Pb2TiSnO6 in Pmm2, on the lattice of Ba2TiSnO6
functional: B3LYP+SOC
theoretical smallest direct gap: 3.638 eV

Mg2Zn3CdS2Se4 in P1, -4.5% biaxial strain in the (100) plane
functional: DFT-HSE06
theoretical smallest direct gap: 2.723 eV
energy relative to the unstrained cell: 34.79 meV/atom
mean in-plane stress, positive in tension: -5.391 GPa

orthorhombic GePb2SSn2Te4 in No. 44, biaxially strained by +1% in the (001) plane
functional: optB86b-vdW
theoretical smallest direct gap: 0.736 eV

beta-indium monoselenide in No. 194
functional: evGW0@PBEsol
theoretical smallest direct gap: 1.274 eV
measured: band gap = 1.34 eV (as the energy of the lowest free exciton, at 17 K, by optical absorption, on a single crystal)

rhombohedral AlAs3Ga3P in No. 160, biaxially strained by +1.2% in the (11-20) plane
functional: DFT-HSE06
theoretical smallest direct gap: 1.607 eV
energy relative to the unstrained cell: 3.332 meV/atom
mean in-plane stress, positive in tension: 1.965 GPa

orthorhombic ordered MgS0.2Se0.8 in No. 71
functional: GW (G0W0@HSE06)
theoretical smallest direct gap: 3.383 eV

orthorhombic HfO2 (hafnia) in No. 60
functional: DD-RSH-CAM
theoretical smallest direct gap: 7.563 eV
measured: HfO2 (monoclinic, P21/c): smallest direct gap = 5.61 eV (powder, 300 K, diffuse reflectance)

SnMgSe2 in Pmc21
functional: DFT-HSE06
theoretical smallest direct gap: 2.584 eV

monoclinic C2H6Mg in No. 14
functional: TASK
theoretical smallest direct gap: 5.646 eV

tetragonal IrLaOSi in No. 129
functional: DFT-HSE06
remark: doubtful
theoretical smallest direct gap: 0.884 eV

triclinic Ba4S7SeSi2 in No. 1
functional: SCAN
theoretical smallest direct gap: 3.341 eV

cubic CsPbCl3 in Pm-3m
functional: HSE06@PBE
theoretical smallest direct gap: 2.657 eV